{"formula": "geikielite (magnesium titanate)", "experiment": "a = 5.086 Å (geikielite)", "xc": "LAK", "lattice constant a [Å]": 5.074, "lattice constant c [Å]": 13.923}
{"formula": "Ge₂TeSe₆", "sg": "C2/m", "case": "(010) in-plane biaxial strain of +0.8%", "xc": "rev-vdW-DF2", "calculated band gap [eV]": 0.00}
{"formula": "rutile iridium oxide", "experiment": "volume = 10.68 Å³/atom (diffraction)", "xc": "r²SCANh", "volume per atom [A^3/atom]": 10.6}
{"formula": "cubic MnSe(100)/orthorhombic V₂MoO₈(010) interface", "xc": "r²SCAN+rVV10", "work of interfacial separation [J m⁻²]": 1.18, "shortest film–substrate distance [Å]": 2.17}